Calculated properties

According to PET-OMat, harmonic, on a structure that the potential relaxed and DFT didn't, Mn3BaS4 (space group P3121) has a MLIP ratio of the top to the bottom of the first phonon gap (1 if gapless) of 1.13, a ZPE (MLIP) of 31.2 meV/atom and a vibrational entropy at 298 K from a machine-learning potential of 281.6 J/(mol K). At the DFT (r2SCAN) level, YbPb (space group P4/mmm) shows a distance to the convex hull of 0.0 meV/atom, a cohesive energy (E_coh) of 3.06 eV per atom, a N(E_F) of 0.65 per eV per atom, a γ_bare of 3.06 mJ/(mol K²), a crystallographic density D_x of 11.15 g cm⁻³ and a heat of formation with spin-orbit effects included of -0.658 eV per atom. As measured, YbPb (P4/mmm) has a formation enthalpy of -130 kJ/mol (300 K, direct synthesis calorimetry). According to DFT (r2SCAN), Rh2TaY (space group P4/mmm) has a distance to the convex hull of 88 meV/atom, a cohesive energy (E_coh) of 6.37 eV per atom, a N(E_F) of 0.78 per eV per atom, a γ_bare of 7.40 mJ/(mol K²), a crystallographic density D_x of 10.86 g cm⁻³ and a heat of formation with spin-orbit effects included of -0.636 eV per atom. At the r²SCAN+rVV10 level, a-SiC1.207N1.241 (ρ = 2.783 g/cm³) (remark: a learned potential made the glass) shows a vibrational entropy at 300 K of 1.063 k_B per atom and a vibrational zero-point energy of 124 meV/atom. According to DFT (r2SCAN), AgRu2La4 (space group P1) has a distance to the convex hull of 61 meV/atom, a cohesive energy (E_coh) of 4.70 eV per atom, a N(E_F) of 0.75 per eV per atom, a γ_bare of 12.46 mJ/(mol K²) and a crystallographic density D_x of 7.31 g cm⁻³. According to DFT (r2SCAN), Ru3Ta (space group Pnma) has a distance to the convex hull of 108 meV/atom, a cohesive energy (E_coh) of 6.87 eV per atom, a N(E_F) of 0.70 per eV per atom, a γ_bare of 6.56 mJ/(mol K²), a crystallographic density D_x of 13.79 g cm⁻³ and a heat of formation with spin-orbit effects included of -0.164 eV per atom. According to PBEsol+DMFT, Ni2RhMgC (space group P4/mmm) (on the lattice of MgCoNi2C) has an electronic specific heat coefficient of 4.375 mJ/(mol K²). At the DFT (r2SCAN) level, FeLa6Ge2S14 (space group P3) shows a S_vib at 50 K of 76 J/(mol K), a S_vib at 100 K of 242 J/(mol K), a S_vib at 200 K of 527 J/(mol K), a S_vib at 298 K of 729 J/(mol K), a S_vib at 600 K of 1113 J/(mol K) and a S_vib at 1000 K of 1403 J/(mol K). According to DFT (r2SCAN), La5Sr (space group P4/mmm) has a distance to the convex hull of 15 meV/atom, a cohesive energy (E_coh) of 3.56 eV per atom, a N(E_F) of 0.79 per eV per atom, a γ_bare of 11.10 mJ/(mol K²) and a crystallographic density D_x of 5.25 g cm⁻³. According to DFT (r2SCAN), MnPd3 (space group P63/mmc) has a distance to the convex hull of 23 meV/atom, a cohesive energy (E_coh) of 4.22 eV per atom, a N(E_F) of 0.80 per eV per atom, a γ_bare of 7.56 mJ/(mol K²) and a crystallographic density D_x of 10.41 g cm⁻³. According to DFT (r2SCAN), InZnRh4Sc2 (space group R-3m) has a distance to the convex hull of 4 meV/atom, a cohesive energy (E_coh) of 5.08 eV per atom, a N(E_F) of 0.33 per eV per atom, a γ_bare of 6.24 mJ/(mol K²) and a crystallographic density D_x of 9.08 g cm⁻³. At the DFT (r2SCAN) level, PdFeSi (space group P4/nmm) shows a distance to the convex hull of 85 meV/atom, a cohesive energy (E_coh) of 4.85 eV per atom, a N(E_F) of 0.23 per eV per atom, a γ_bare of 1.65 mJ/(mol K²) and a crystallographic density D_x of 8.11 g cm⁻³.